U2Ti (hexagonal, P6/mmm, Z = 1) | experimental | cell volume 57.47 Å³, or 19.16 Å³ per atom
Li2V18O39 (C2/m, Z = 2, 293 K, diffraction) | experimental | cell volume 1343 Å³, or 11.38 Å³ per atom
Sn (diamond, Fd-3m, 8 atoms per cell) | experimental | cell volume 275.1 Å³, or 34.39 Å³ per atom
CaSeO4 (Cmce, Z = 8, single crystal, single-crystal X-ray diffraction) | experimental | cell volume 662.8 Å³, or 13.81 Å³ per atom
La2CuO4 (Cmce, Z = 4, diffraction) | experimental | cell volume 380.2 Å³, or 13.58 Å³ per atom
EuZn2Sb2 (P-3m1, 5 atoms per cell, X-ray diffraction) | experimental | cell volume 133.2 Å³, or 26.64 Å³ per atom
C9H6O2S2 (P-1, Z = 2, 170 K, diffraction) | experimental | cell volume 423.8 Å³, or 11.15 Å³ per atom
RbN3 (I4/mcm, Z = 4, X-ray diffraction) | experimental | cell volume 299.4 Å³, or 18.71 Å³ per atom
Li2Se (fluorite, Fm-3m, Z = 4, X-ray diffraction) | experimental | cell volume 216 Å³, or 18.00 Å³ per atom
IrSbS (pyrite type, P213, Z = 4, 298 K, ordered) | experimental | cell volume 219.9 Å³, or 18.33 Å³ per atom
In2Ge2O7 (C2/m, 22 atoms per cell, diffraction) | experimental | cell volume 276 Å³, or 12.54 Å³ per atom
ZnO (rocksalt, Fm-3m, 8 atoms per cell, high-pressure phase, zero-pressure cell, X-ray diffraction) | experimental | cell volume 78.13 Å³, or 9.77 Å³ per atom
CuBiTeO (P4/nmm, 8 atoms per cell, powder) | experimental | cell volume 155.4 Å³, or 19.42 Å³ per atom
BaBrF (P4/nmm, 6 atoms per cell, diffraction) | experimental | cell volume 151.2 Å³, or 25.20 Å³ per atom
Ba2DySbO6 (Fm-3m, Z = 4, neutron powder diffraction) | experimental | cell volume 597.9 Å³, or 14.95 Å³ per atom
Co2Ta (C36, P63/mmc, Z = 8) | experimental | cell volume 301.9 Å³, or 12.58 Å³ per atom
Ba2NaOsO6 (Fm-3m, Z = 4, 90 K, time-of-flight neutron powder diffraction) | experimental | cell volume 563.7 Å³, or 14.09 Å³ per atom
PrO2 (C1, cubic, Fm-3m, Z = 4) | experimental | cell volume 158.3 Å³, or 13.20 Å³ per atom
Mo3N2O10 (Pnma, Z = 4, diffraction) | experimental | cell volume 929 Å³, or 15.48 Å³ per atom
Cs6C60 (bcc, Im-3, 132 atoms per cell, 300 K, X-ray powder diffraction) | experimental | cell volume 1639 Å³, or 12.42 Å³ per atom
ZrCl3 (β, P63/mcm, 8 atoms per cell) | experimental | cell volume 216.5 Å³, or 27.06 Å³ per atom
K3B6BrO10 (R3m, hexagonal axes, 60 atoms per cell, 293 K, diffraction) | experimental | cell volume 785 Å³, or 13.08 Å³ per atom
EuB3O6 (C2/c, Z = 4, 293 K, diffraction) | experimental | cell volume 394.9 Å³, or 9.87 Å³ per atom
MnNb4S8 (2H-NbS2 intercalate with 2a x 2a Mn superstructure, P63/mmc, 26 atoms per cell, single crystal, X-ray diffraction) | experimental | cell volume 481.6 Å³, or 18.52 Å³ per atom